Computed values

* LiBaAs (P-6m2): PBEsol lowest zone-center optical phonon frequency (negative if imaginary) 77.96 cm-1, isotropic average of the lattice thermal conductivity tensor at room temperature 3.274 W/mK, κL (⊥ c, 300 K) 3.158 W/mK, κL,c(300 K) 3.506 W/mK, κl,avg (300 K, no isotope scattering) 3.297 W/mK
* BN (F-43m), +3% biaxial strain in the (001) plane: PBEsol lowest zone-center optical phonon frequency (negative if imaginary) 979.0 cm-1, isotropic average of the lattice thermal conductivity tensor at room temperature 680.6 W/mK, κL (⊥ c, 300 K) 685.3 W/mK, κL,c(300 K) 671.2 W/mK, κl,avg (300 K, no isotope scattering) 1425 W/mK; vs observed: unstrained BN (cubic, F-43m): thermal conductivity = 6 W/(cm K) (polycrystal), thermal conductivity = 740 W/(m K) (296 K)
* Nb₃Ti (P4/mmm): r²SCAN lowest zone-center optical phonon frequency (negative if imaginary) 97.04 cm-1
* α-Ti (P63/mmc): LDA lowest zone-center optical phonon frequency (negative if imaginary) 107.3 cm-1
* NbP₂Ta (P6̄m2): PBE lowest zone-center optical phonon frequency (negative if imaginary) 182.6 cm-1
* AuBaFS (P4/nmm): PBEsol lowest zone-center optical phonon frequency (negative if imaginary) -112.7 cm-1
* Cu₂MoRu (P4/mmm): r²SCAN lowest zone-center optical phonon frequency (negative if imaginary) 110.0 cm-1
* AgPd₂Sn (P6̄m2): PET-OMat-S (machine-learned potential) lowest zone-center optical phonon frequency (negative if imaginary) 119.1 cm-1
* MgCu2Ge (Fm-3m): PET-OMat-S (machine-learned potential) lowest zone-center optical phonon frequency (negative if imaginary) 94.61 cm-1
* N₂TaWZr₂ (P4mm): PET-OMat-S (machine-learned potential) lowest zone-center optical phonon frequency (negative if imaginary) 64.57 cm-1
* AgZn₂ (I4/mcm): PBEsol lowest zone-center optical phonon frequency (negative if imaginary) -33.85 cm-1
* HgS₂Zn (P3m1), uniaxial strain ∥ [0001]: -0.8%: PBE lowest zone-center optical phonon frequency (negative if imaginary) 38.00 cm-1
* zinc-blende gallium arsenide, uniaxial strain ∥ [110]: -1.2%: PBEsol lowest zone-center optical phonon frequency (negative if imaginary) 268.0 cm-1, isotropic average of the lattice thermal conductivity tensor at room temperature 36.68 W/mK, κl,avg (300 K, no isotope scattering) 37.46 W/mK; vs observed: unstrained GaAs (F-43m): thermal conductivity = 46 W/(m K) (typical value)
* A15 SnTa₃: PET-MAD-S 1.6 (machine-learned potential) lowest zone-center optical phonon frequency (negative if imaginary) 59.53 cm-1
* rock-salt NaCl (Fm-3m), +1.5% biaxial strain in the (001) plane, other dimensions held: optB88-vdW lowest zone-center optical phonon frequency (negative if imaginary) 156.8 cm-1
* Si₂Sn₂Sr (P3̄m1): PBEsol lowest zone-center optical phonon frequency (negative if imaginary) 86.20 cm-1, basal-plane ρe-ph at room temperature 18.13 micro-ohm cm, phonon-limited resistivity along the c axis at room temperature 73.14 micro-ohm cm, electron-phonon coupling strength λ 0.345
* AlBP2 (P-4m2), -2.25% biaxial strain in the (110) plane, other dimensions held: LDA lowest zone-center optical phonon frequency (negative if imaginary) 175.2 cm-1
* NiP₄Si₃ (I4̄2m), -1.5% isotropic strain within the (001) plane: PBEsol lowest zone-center optical phonon frequency (negative if imaginary) 127.9 cm-1, isotropic average of the lattice thermal conductivity tensor at room temperature 35.19 W/mK, κL (⊥ c, 300 K) 35.71 W/mK, κL,c(300 K) 34.16 W/mK, κl,avg (300 K, no isotope scattering) 36.31 W/mK; vs observed: unstrained NiP4Si3 (I-42m): thermal conductivity = 10 W/(m K) (polycrystal, 300 K, PPMS thermal transport option)
* K₂Pt (Fm3̄m): PET-OMAD-S (machine-learned potential) lowest zone-center optical phonon frequency (negative if imaginary) 95.89 cm-1
* GeLiSc (P6₃mc): PBEsol lowest zone-center optical phonon frequency (negative if imaginary) 52.99 cm-1
* CCdSe₃ (R3̄c): SevenNet-l3i5 (machine-learned potential) (remark: doubtful: it relaxed to a cell whose proportions differ from the given one's by over 8%) lowest zone-center optical phonon frequency (negative if imaginary) -31.62 cm-1
* YSc2InN4 (R-3m): PBEsol lowest zone-center optical phonon frequency (negative if imaginary) 95.83 cm-1, average high-frequency dielectric constant 10.19, zero-frequency electronic refractive index (directional average) 3.192
* In2AlP2Sb (I-4m2): PET-OMAD-S (machine-learned potential) lowest zone-center optical phonon frequency (negative if imaginary) 35.21 cm-1, isotropic average of the lattice thermal conductivity tensor at room temperature 10.23 W/mK, κL (⊥ c, 300 K) 12.48 W/mK, κl,avg (300 K, no isotope scattering) 10.26 W/mK
* Al₃As₂Sb (I4̄m2): LDA lowest zone-center optical phonon frequency (negative if imaginary) 69.46 cm-1